Calculated properties

Compound & Space group & Theory & Result \\
\hline
tetragonal CsBrO$_4$ & I4$_1$/amd & DFT (r2SCAN) & in-plane (ab) hole effective mass 6.9 mₑ; hole effective mass along c 5.9 mₑ \\
Y2ZrTe4 & C2/m & r²SCAN+rVV10 & g(E$_F$) 0.18 per eV per atom \\
orthorhombic GdCsI$_4$ & Pbcm & an estimate of Ce³⁺'s light (PBEsol ΔSCF and a learned potential's force constants) & predicted Stokes shift ΔS of the Ce³⁺ activator 0.19 eV; estimated FWHM of each of the two Ce³⁺ emission bands at 300 K 165 meV \\
Nb3Rh2Au & P4/mmm & DFT (r2SCAN) & bulk modulus B 218 GPa \\